DFT results

compound	symmetry	case	observed	method	remark	result
hexagonal Si3N4 (11-20) on orthorhombic BaSiO3 (001)	-	-	-	r2SCAN+rVV10 with HSE06 band edges	-	valence-band edge of Si3N4 above that of BaSiO3 2.66 eV; conduction-band edge of Si3N4 above that of BaSiO3 1.99 eV
NH4LiBeF4	#33	p-type transport	-	HSE06 with spin–orbit coupling	The holes are so heavy that they may hop rather than move in bands, which the calculation assumes	300 K Seebeck coefficient when doped to 1e+18 carriers per cubic centimeter 795 μV/K; 300 K Seebeck coefficient when doped to 1e+19 carriers per cubic centimeter 596 μV/K; 300 K Seebeck coefficient when doped to 1e+20 carriers per cubic centimeter 398 μV/K; 300 K Seebeck coefficient when doped to 1e+21 carriers per cubic centimeter 202 μV/K
LaPdAuSn	P-3m1	-	-	r2SCAN	-	interband ε_2 at 3 eV 11; interband ε_2 at 5 eV 8.7
TiCu3Al	#63	-	-	r2SCAN, from the Fermi surface	-	direction-averaged plasma frequency 3.91 eV
ZnZrO3	#62	-	-	OFR2	-	mean atomic volume 11.4 Å³ per atom
InSnSb	R3m	-	-	r2SCAN+rVV10	-	intraband plasma frequency 5.16 eV; RMS Fermi velocity 8.49 ×10⁵ m/s; electrical resistivity times electron MFP 16.7 ×10⁻¹⁶ Ω m²; lowest Drude plasma frequency 5.02 eV; largest principal plasma frequency 5.45 eV; product of bulk resistivity and mean free path (ρ_0λ) along the optimal axis 14.6 ×10⁻¹⁶ Ω m²
Y3Si5 on Si(110)	-	-	-	r2SCAN	-	interfacial energy σ 0.94 J m⁻²
ScMg5	#65	-	-	r2SCAN	-	formation energy -0.01 eV/atom
Ni6IrZn	#123	-	-	r2SCAN	-	size of the spin moment per nickel atom with spin-orbit interaction included 0.73 μB; size of the spin moment per iridium atom with spin-orbit interaction included 0.83 μB; net spin magnetic moment including spin–orbit interaction 4.81 μB per formula unit
Sc2IrO5	#15	-	-	HSE06	-	calculated minimum direct band gap 1.67 eV; mass density 6.45 g/cm^3
Nb3Te4	#176	-	bulk modulus = 70 GPa (synchrotron powder X-ray diffraction in a diamond anvil cell)	r2SCAN+rVV10	-	bulk elastic modulus 66 GPa
Sc8Se3S4	#12	-	-	r2SCAN	-	elastic stiffness C46 1.2 GPa
TiTaMoRh (110)	#216	thickness t = 8.8 Å	-	optB88-vdW	doubtful: it includes the strain energy of another functional's geometry	specific surface energy 2.68 J m⁻²
CsCuInP6O18	P-1	-	-	r2SCAN+U	-	Weiss temperature -1.5 K
W2MoSe2S4	P3m1	-	-	r2SCAN+rVV10	-	energy above the convex hull 20 meV atom⁻¹; cohesion energy 5.34 eV/atom; mass density 7.10 g/cm^3; SOC-corrected formation energy -0.825 eV/atom
CdPdNiIn	F-43m	-	-	PBEsol	without LO-TO splitting	highest phonon wavenumber at q = 0 (without LO–TO splitting) 175 1/cm